Laboratory data

compound & method & unit cell volume [Å³] \\
\hline
Sr5In2As6 (Pbam, Z = 2, single crystal, 200 K, single-crystal X-ray diffraction) & experiment & 735.2 \\
W6Fe6C (eta (filled Ti2Ni type), Fd-3m, 104 atoms per cell) & experiment & 1307 \\